r²SCAN predicts that VTi5S10 (space group P-1, no. 2) has an energy above the convex hull of 2 meV/atom, a cohesive energy of the solid of 5.15 eV per atom, a DOS at EF of 0.34 per eV per atom, a bare electronic specific heat coefficient γ of 13.0 mJ/(mol K²) and a density ρ of 3.43 g/cc.
r²SCAN predicts that AlInTi4N2 (space group P-6m2, no. 187) has an energy above the convex hull of 6 meV/atom, a cohesive energy of the solid of 5.53 eV per atom, a DOS at EF of 0.48 per eV per atom, a bare electronic specific heat coefficient γ of 9.12 mJ/(mol K²) and a density ρ of 5.48 g/cc.
r²SCAN gives Ga4PAs2Sb (space group Pmm2, no. 25) a direction-averaged CLTE at room temperature of 6.271 ×10⁻⁶ K⁻¹, a thermodynamic Grüneisen parameter γth at room temperature of 0.805, a Cp at room temperature of 185.04 J/(mol K) and an entropy at 298.15 K of 255.68 J/(mol K).
r²SCAN gives In3AgSc2 (space group Pmm2, no. 25) an energy above the convex hull of 41 meV/atom, a cohesive energy of the solid of 3.42 eV per atom, a DOS at EF of 0.56 per eV per atom, a bare electronic specific heat coefficient γ of 7.98 mJ/(mol K²) and a density ρ of 6.87 g/cc.
PBEsol+DMFT predicts that SrIrNiBiSb (space group P4/nmm) has a linear specific heat coefficient γ of 10.110 mJ/(mol K²).
r²SCAN predicts that Pd6BiO8 (space group Fm-3m, no. 225) has an energy above the convex hull of 0.0 meV/atom, a cohesive energy of the solid of 4.03 eV per atom, a DOS at EF of 0.33 per eV per atom, a bare electronic specific heat coefficient γ of 11.9 mJ/(mol K²), a density ρ of 7.23 g/cc and a formation energy with SOC of -0.688 eV per atom.
r²SCAN gives CuRuLa4 (space group C2/c, no. 15) an energy above the convex hull of 82 meV/atom, a cohesive energy of the solid of 4.48 eV per atom, a DOS at EF of 1.05 per eV per atom, a bare electronic specific heat coefficient γ of 14.76 mJ/(mol K²) and a density ρ of 6.53 g/cc.
r2SCAN+rVV10 predicts that AlAgGeSe4 (space group I-4, no. 82) has a phonon entropy at 50 K of 41.3 J/(mol K), a phonon entropy at 100 K of 101.5 J/(mol K), a phonon entropy at 200 K of 193.9 J/(mol K), a phonon entropy at 298 K of 256.2 J/(mol K), a phonon entropy at 600 K of 373.8 J/(mol K) and a phonon entropy at 1000 K of 462.0 J/(mol K).
r2SCAN+rVV10 predicts that TbH2Br (space group R-3m, no. 166) has a phonon entropy at 50 K of 10.0 J/(mol K), a phonon entropy at 100 K of 30.8 J/(mol K), a phonon entropy at 200 K of 61.2 J/(mol K), a phonon entropy at 298 K of 83.2 J/(mol K), a phonon entropy at 600 K of 132.0 J/(mol K) and a phonon entropy at 1000 K of 176.4 J/(mol K).
PBEsol+DMFT gives MoP (space group Cmcm) a linear specific heat coefficient γ of 3.104 mJ/(mol K²). Experimentally, MoP (P-6m2) has a Sommerfeld coefficient of 2.38 mJ/(mol K²) (from the heat capacity, on a single crystal).
PBEsol+DMFT predicts that Ta2W4Mo (space group R-3m) has a linear specific heat coefficient γ of 6.678 mJ/(mol K²).
r²SCAN gives GaRh4La2Sb3 (space group P-4m2, no. 115) an energy above the convex hull of 3 meV/atom, a cohesive energy of the solid of 4.96 eV per atom, a DOS at EF of 0.58 per eV per atom, a bare electronic specific heat coefficient γ of 13.6 mJ/(mol K²), a density ρ of 8.90 g/cc and a formation energy with SOC of -0.948 eV per atom.
r²SCAN gives Pd5Pt2Zn (space group Pbam) an energy above the convex hull of 6 meV/atom, a cohesive energy of the solid of 4.37 eV per atom, a DOS at EF of 1.21 per eV per atom, a bare electronic specific heat coefficient γ of 22.80 mJ/(mol K²), a density ρ of 13.86 g/cc and a formation energy with SOC of -0.199 eV per atom.
r2SCAN+rVV10, quasi-harmonic to first order, at constant pressure, with the electrons' part, if any predicts that MnK2Se2 (space group Ibam, no. 72) has a CP (r²SCAN, T = 300 K) of 123.0 J/(mol K).
r²SCAN gives SnZn5Mg6 (space group Immm, no. 71) an energy above the convex hull of 118 meV/atom, a cohesive energy of the solid of 1.79 eV per atom, a DOS at EF of 0.32 per eV per atom, a bare electronic specific heat coefficient γ of 9.0 mJ/(mol K²), a density ρ of 4.45 g/cc and a formation energy with SOC of -0.050 eV per atom.
PBEsol+DMFT predicts that Sn2Ru3Sc (space group P-3m1, no. 164) has a linear specific heat coefficient γ of 4.800 mJ/(mol K²).
r2SCAN+rVV10 gives non-crystalline Y0.54Si0.27Ti0.12Hf0.07Ox (remark: a learned potential made the glass) a S_vib at room temperature of 2.23 k_B per atom and a vibrational zero-point energy of 75.5 meV/atom.
r²SCAN gives Mn3CrGe (space group Cm, no. 8) an energy above the convex hull of 56 meV/atom, a cohesive energy of the solid of 3.48 eV per atom, a DOS at EF of 0.66 per eV per atom, a bare electronic specific heat coefficient γ of 7.80 mJ/(mol K²) and a density ρ of 6.72 g/cc.
r²SCAN predicts that Co5AgS8 (space group F-43m, no. 216) has a constant-volume heat capacity at 50 K of 43 J/(mol K), a constant-volume heat capacity at 100 K of 139 J/(mol K), a constant-volume heat capacity at 200 K of 260 J/(mol K), a constant-volume heat capacity at 298 K of 304 J/(mol K), a constant-volume heat capacity at 600 K of 337 J/(mol K) and a constant-volume heat capacity at 1000 K of 344 J/(mol K).
r2SCAN+U gives GaNiBi2O6 (space group R3, no. 146) a phonon entropy at 50 K of 20 J/(mol K), a phonon entropy at 100 K of 64 J/(mol K), a phonon entropy at 200 K of 155 J/(mol K), a phonon entropy at 298 K of 231 J/(mol K), a phonon entropy at 600 K of 388 J/(mol K) and a phonon entropy at 1000 K of 511 J/(mol K).
r²SCAN gives ZnTi4GeN2 (space group P-6m2, no. 187) an energy above the convex hull of 65 meV/atom, a cohesive energy of the solid of 5.43 eV per atom, a DOS at EF of 0.50 per eV per atom, a bare electronic specific heat coefficient γ of 9.52 mJ/(mol K²) and a density ρ of 5.76 g/cc.
r2SCAN, harmonic, at constant volume gives CaO a harmonic heat capacity at 298 K by r2SCAN of 41.8 J/(mol K). In the lab, it shows a heat capacity of 42.2 J/(mol K) (291 K).
r2SCAN+rVV10 gives non-crystalline silicon hafnium germanium oxide (Hf/(Si+Hf+Ge) = 0.32, Ge/(Si+Hf+Ge) = 0.26) (remark: a learned potential made the glass; the cells have voids) a S_vib at room temperature of 2.14 k_B per atom and a vibrational zero-point energy of 85.8 meV/atom.
r²SCAN gives CoSc6P2 (space group P-62m, no. 189) an energy above the convex hull of 37 meV/atom, a cohesive energy of the solid of 4.78 eV per atom, a DOS at EF of 0.51 per eV per atom, a bare electronic specific heat coefficient γ of 10.89 mJ/(mol K²) and a density ρ of 3.83 g/cc.
PBEsol+DMFT predicts that Ti2RhZn (space group Fm-3m) has a linear specific heat coefficient γ of 12.844 mJ/(mol K²).
r²SCAN gives Zn4Mg9Y11 (space group Cmmm, no. 65) an energy above the convex hull of 16 meV/atom, a cohesive energy of the solid of 2.97 eV per atom, a DOS at EF of 0.82 per eV per atom, a bare electronic specific heat coefficient γ of 46.6 mJ/(mol K²) and a density ρ of 3.89 g/cc.
r²SCAN gives AgLaOS (space group P4/nmm, no. 129) a frequency of the lowest Γ-point optical mode (negative values denote imaginary frequencies) of 32.79 cm^-1, a direction-averaged CLTE at room temperature of 16.41 ×10⁻⁶ K⁻¹, a thermodynamic Grüneisen parameter γth at room temperature of 1.878, a Cp at room temperature of 93.28 J/(mol K) and an entropy at 298.15 K of 134.36 J/(mol K).
PBEsol+DMFT predicts that rhombohedral perovskite CuLaO3 (uniaxial strain ε = +1% along [11-20]) has a linear specific heat coefficient γ of 3.630 mJ/(mol K²).
r²SCAN predicts that B33 PdZr has an energy above the convex hull of 0.0 meV/atom, a cohesive energy of the solid of 5.58 eV per atom, a DOS at EF of 0.51 per eV per atom, a bare electronic specific heat coefficient γ of 2.40 mJ/(mol K²) and a density ρ of 8.63 g/cc.
PBEsol+DMFT predicts that WNbTaSi6 (space group Fmm2, no. 42) has a linear specific heat coefficient γ of 5.652 mJ/(mol K²).
r²SCAN predicts that La2Ir2Zn (space group C2/c) has an energy above the convex hull of 0.0 meV/atom, a cohesive energy of the solid of 5.45 eV per atom, a DOS at EF of 0.38 per eV per atom, a bare electronic specific heat coefficient γ of 4.50 mJ/(mol K²), a density ρ of 10.88 g/cc and a formation energy with SOC of -0.714 eV per atom.
r²SCAN predicts that In3ZnSc3 (space group C2/m, no. 12) has an energy above the convex hull of 111 meV/atom, a cohesive energy of the solid of 3.38 eV per atom, a DOS at EF of 0.48 per eV per atom, a bare electronic specific heat coefficient γ of 7.91 mJ/(mol K²) and a density ρ of 5.76 g/cc.